{"formula": "MgNi₂RhC", "sg": "No. 123", "xc": "r2SCAN", "energy above the convex hull [meV atom⁻¹]": 35, "cohesion energy [eV/atom]": 4.99, "density of states at the Fermi level [per eV per atom]": 0.58, "band-structure Sommerfeld coefficient γ_band [mJ/(mol K²)]": 6.85, "mass per unit volume [g/cm3]": 7.34}
{"formula": "Ag₂CdGeTe₂Se₂", "sg": "No. 5", "xc": "r2SCAN+rVV10", "C_v(50 K) [J/(mol K)]": 96.8, "C_v(100 K) [J/(mol K)]": 152.8, "C_v(200 K) [J/(mol K)]": 184.8, "C_v(298 K) [J/(mol K)]": 192.8, "C_v(600 K) [J/(mol K)]": 197.6, "C_v(1000 K) [J/(mol K)]": 199.2}
{"formula": "Ba4PoSeI2", "sg": "P2/m", "xc": "r2SCAN+rVV10", "energy above the convex hull [meV atom⁻¹]": 12, "cohesion energy [eV/atom]": 3.98, "density of states at the Fermi level [per eV per atom]": 0.48, "band-structure Sommerfeld coefficient γ_band [mJ/(mol K²)]": 9.04, "mass per unit volume [g/cm3]": 5.50, "ΔH_f (incl. SOC) [eV/atom]": -1.833}
{"formula": "HfNbInC", "sg": "No. 164", "xc": "PBEsol+DMFT", "γ_el [mJ/(mol K²)]": 2.284}
{"formula": "Ba₃CoScO₆", "sg": "No. 167", "xc": "r2SCAN+U", "vibrational entropy at 50 K [J/(mol K)]": 20, "vibrational entropy at 100 K [J/(mol K)]": 69, "vibrational entropy at 200 K [J/(mol K)]": 169, "vibrational entropy at 298 K [J/(mol K)]": 253, "vibrational entropy at 600 K [J/(mol K)]": 426, "vibrational entropy at 1000 K [J/(mol K)]": 561}
{"formula": "ZrAgIn", "sg": "No. 187", "xc": "r2SCAN", "energy above the convex hull [meV atom⁻¹]": 42, "cohesion energy [eV/atom]": 3.90, "density of states at the Fermi level [per eV per atom]": 0.29, "band-structure Sommerfeld coefficient γ_band [mJ/(mol K²)]": 2.01, "mass per unit volume [g/cm3]": 8.42}
{"formula": "amorphous Cr50Al25C25", "xc": "r2SCAN", "remark": "a learned potential made the glass", "density of states at the Fermi level [per eV per atom]": 0.64, "unrenormalized Sommerfeld coefficient γ [×10⁻⁴ k_B/K per atom]": 1.8}
{"formula": "ordered In₀.₈₇₅Al₀.₁₂₅Sb", "sg": "No. 216", "xc": "r2SCAN+rVV10", "vibrational entropy at 50 K [J/(mol K)]": 16.2, "vibrational entropy at 100 K [J/(mol K)]": 36.6, "vibrational entropy at 200 K [J/(mol K)]": 65.8, "vibrational entropy at 298 K [J/(mol K)]": 84.6, "vibrational entropy at 600 K [J/(mol K)]": 118.8, "vibrational entropy at 1000 K [J/(mol K)]": 144.0}
{"formula": "stannic oxide (SnO2)", "sg": "No. 60", "observed": "SnO2 (P42/mnm): heat capacity 52.59 J/(mol K) (298.15 K, evaluated compilation)", "xc": "r2SCAN", "C_v(50 K) [J/(mol K)]": 6.3, "C_v(100 K) [J/(mol K)]": 20.7, "C_v(200 K) [J/(mol K)]": 42.6, "C_v(298 K) [J/(mol K)]": 55.2, "C_v(600 K) [J/(mol K)]": 68.7, "C_v(1000 K) [J/(mol K)]": 72.6}
{"formula": "MnNi₃Al₄", "sg": "No. 47", "xc": "r2SCAN", "energy above the convex hull [meV atom⁻¹]": 46, "cohesion energy [eV/atom]": 4.49, "density of states at the Fermi level [per eV per atom]": 0.41, "band-structure Sommerfeld coefficient γ_band [mJ/(mol K²)]": 7.76, "mass per unit volume [g/cm3]": 5.79}
{"formula": "Pd₂PtSn₄", "sg": "No. 12", "xc": "r2SCAN", "energy above the convex hull [meV atom⁻¹]": 52, "cohesion energy [eV/atom]": 4.27, "density of states at the Fermi level [per eV per atom]": 0.37, "band-structure Sommerfeld coefficient γ_band [mJ/(mol K²)]": 6.09, "mass per unit volume [g/cm3]": 9.84, "ΔH_f (incl. SOC) [eV/atom]": -0.410}
{"formula": "C₃H₅Cl₃MnN₂", "sg": "No. 15", "xc": "r2SCAN+rVV10", "C_v(50 K) [J/(mol K)]": 57, "C_v(100 K) [J/(mol K)]": 108, "C_v(200 K) [J/(mol K)]": 146, "C_v(298 K) [J/(mol K)]": 175, "C_v(600 K) [J/(mol K)]": 244, "C_v(1000 K) [J/(mol K)]": 287}
{"formula": "WC-type NbN", "sg": "P-6m2", "case": "at 5 GPa", "observed": "NbN (phase not stated) at ambient pressure: Sommerfeld coefficient 2.6 mJ/(mol K²) (low-temperature specific heat)", "xc": "PBEsol+DMFT", "γ_el [mJ/(mol K²)]": 0.262}
{"formula": "LiNi4Sb", "sg": "F-43m", "xc": "PBEsol+DMFT", "γ_el [mJ/(mol K²)]": 21.060}
{"formula": "MgPdAg₂", "sg": "No. 123", "xc": "r2SCAN", "energy above the convex hull [meV atom⁻¹]": 41, "cohesion energy [eV/atom]": 3.21, "density of states at the Fermi level [per eV per atom]": 0.24, "band-structure Sommerfeld coefficient γ_band [mJ/(mol K²)]": 2.24, "mass per unit volume [g/cm3]": 8.75}
{"formula": "NiPt₄Zn₃", "sg": "No. 139", "xc": "r2SCAN", "energy above the convex hull [meV atom⁻¹]": 4, "cohesion energy [eV/atom]": 4.48, "density of states at the Fermi level [per eV per atom]": 0.32, "band-structure Sommerfeld coefficient γ_band [mJ/(mol K²)]": 6.08, "mass per unit volume [g/cm3]": 15.47, "ΔH_f (incl. SOC) [eV/atom]": -0.476}
{"formula": "InTi₃N₂", "sg": "No. 194", "xc": "r2SCAN, quasi-harmonic to first order, at constant pressure, with the electrons' part, if any", "constant-pressure heat capacity C_p at room temperature computed with the r2SCAN functional [J/(mol K)]": 124.2}
{"formula": "Mn₃Ga", "sg": "No. 99", "observed": "Mn3Ga (tetragonal DO22, I4/mmm): Sommerfeld coefficient 19 mJ/(mol K²) (polycrystal, fit below 5 K, low-temperature specific heat); Mn3Ga (tetragonal, I4/mmm): density 7184 kg/m³ (300 K, from X-ray cell)", "xc": "r2SCAN", "energy above the convex hull [meV atom⁻¹]": 47, "cohesion energy [eV/atom]": 3.26, "density of states at the Fermi level [per eV per atom]": 0.73, "band-structure Sommerfeld coefficient γ_band [mJ/(mol K²)]": 6.92, "mass per unit volume [g/cm3]": 6.83}
{"formula": "LiCa₂IrO₆", "sg": "No. 14", "xc": "r2SCAN", "energy above the convex hull [meV atom⁻¹]": 16, "cohesion energy [eV/atom]": 5.00, "density of states at the Fermi level [per eV per atom]": 0.34, "band-structure Sommerfeld coefficient γ_band [mJ/(mol K²)]": 8.0, "mass per unit volume [g/cm3]": 5.48, "ΔH_f (incl. SOC) [eV/atom]": -2.020}
{"formula": "T′-type La326 (La3Ni2O6)", "case": "-2.4% biaxial strain parallel to (001)", "xc": "PBEsol+DMFT", "γ_el [mJ/(mol K²)]": 9.92}
{"formula": "W₂Mo", "sg": "No. 139", "xc": "PBEsol+DMFT", "γ_el [mJ/(mol K²)]": 3.753}
{"formula": "Ba3Se2Te", "sg": "P-3m1", "xc": "r2SCAN", "lowest zone-center optical phonon frequency (negative if imaginary) [cm^-1]": 57.11, "isotropically averaged linear thermal expansion coefficient (TEC) at room temperature [×10⁻⁶ K⁻¹]": 13.95, "in-plane (⊥ c) coefficient of linear thermal expansion at room temperature [×10⁻⁶ K⁻¹]": 14.12, "α_c at room temperature [×10⁻⁶ K⁻¹]": 13.61, "average Grüneisen parameter at room temperature": 1.435, "Cp (300 K) [J/(mol K)]": 149.82}
{"formula": "Mn₂FeO₃", "sg": "No. 12", "xc": "self-consistent phonons (a learned potential corrected by r2SCAN+U, on DFT's structure as the potential relaxed it when warm)", "minimum temperature with no imaginary phonon modes in SCPH with an r2SCAN+U-corrected interatomic potential [K]": 0.0, "anharmonicity measure σ without zero-point motion at room temperature from SCPH with an r2SCAN+U-corrected potential": 0.28, "SCPH static frequency of the lowest cell-doubling mode at room temperature with a machine-learned potential corrected to r2SCAN+U [cm^-1]": 57, "static phonon frequency ω of the lowest-lying optical Γ mode at room temperature via SCPH with an r2SCAN+U-corrected ML force field [cm^-1]": 112, "minimum static SCPH frequency in the superlattice at room temperature with an r2SCAN+U-corrected potential [cm^-1]": 57, "vibrational entropy S_vib at room temperature from SCPH with an r2SCAN+U-corrected potential [J/(mol K)]": 135.6}
{"formula": "Sc3CoIn2", "sg": "P4/mmm", "case": "(110) surface, 9.0 Å film", "xc": "PBEsol+DMFT", "γ_el [mJ/(mol K²)]": 16.902}
{"formula": "Mg₃SeS₂", "sg": "No. 9", "xc": "r2SCAN", "C_v(50 K) [J/(mol K)]": 29.4, "C_v(100 K) [J/(mol K)]": 70.2, "C_v(200 K) [J/(mol K)]": 117.0, "C_v(298 K) [J/(mol K)]": 133.2, "C_v(600 K) [J/(mol K)]": 145.2, "C_v(1000 K) [J/(mol K)]": 148.2}
{"formula": "NbRhIrGa", "sg": "No. 119", "xc": "r2SCAN", "energy above the convex hull [meV atom⁻¹]": 11, "cohesion energy [eV/atom]": 6.12, "density of states at the Fermi level [per eV per atom]": 0.27, "band-structure Sommerfeld coefficient γ_band [mJ/(mol K²)]": 2.52, "mass per unit volume [g/cm3]": 12.78, "ΔH_f (incl. SOC) [eV/atom]": -0.658}
{"formula": "La₂Fe₄AsPN₂", "sg": "No. 38", "xc": "PBEsol+DMFT", "γ_el [mJ/(mol K²)]": 98.79}
{"formula": "Ba3Sr5Cu6Co2O24", "sg": "Cm", "xc": "r2SCAN", "energy above the convex hull [meV atom⁻¹]": 142, "cohesion energy [eV/atom]": 4.52, "density of states at the Fermi level [per eV per atom]": 0.36, "band-structure Sommerfeld coefficient γ_band [mJ/(mol K²)]": 34.4, "mass per unit volume [g/cm3]": 6.12}
{"formula": "AlGeTe₃", "sg": "No. 36", "xc": "r2SCAN+rVV10", "energy above the convex hull [meV atom⁻¹]": 76, "cohesion energy [eV/atom]": 3.28, "density of states at the Fermi level [per eV per atom]": 0.47, "band-structure Sommerfeld coefficient γ_band [mJ/(mol K²)]": 5.60, "mass per unit volume [g/cm3]": 5.33, "ΔH_f (incl. SOC) [eV/atom]": -0.217}
{"formula": "Li₈TaO₆", "sg": "No. 2", "xc": "r2SCAN", "vibrational entropy at 50 K [J/(mol K)]": 8, "vibrational entropy at 100 K [J/(mol K)]": 36, "vibrational entropy at 200 K [J/(mol K)]": 129, "vibrational entropy at 298 K [J/(mol K)]": 222, "vibrational entropy at 600 K [J/(mol K)]": 440, "vibrational entropy at 1000 K [J/(mol K)]": 621}
{"formula": "ReB2-type osmium diboride", "observed": "OsB2 (Pmmn): Sommerfeld coefficient 1.95 mJ/(mol K²) (below 10 K, by heat capacity, on a single crystal)", "xc": "PBEsol+SOC", "superconducting gap parameter Δ [meV]": 0.31, "relative spread of the superconducting gap [%]": 91, "London penetration depth λ_L [nm]": 70, "SC coherence length (ξ) [nm]": 170, "Sommerfeld constant γ including the electron-phonon factor (1 + λ) [mJ/(K² mol of formula units)]": 3.0, "total DOS at the Fermi level (both spins) [per eV per atom]": 0.28}
{"formula": "YZn₉In₂", "sg": "No. 166", "xc": "r2SCAN", "energy above the convex hull [meV atom⁻¹]": 101, "cohesion energy [eV/atom]": 1.97, "density of states at the Fermi level [per eV per atom]": 0.30, "band-structure Sommerfeld coefficient γ_band [mJ/(mol K²)]": 8.5, "mass per unit volume [g/cm3]": 7.36}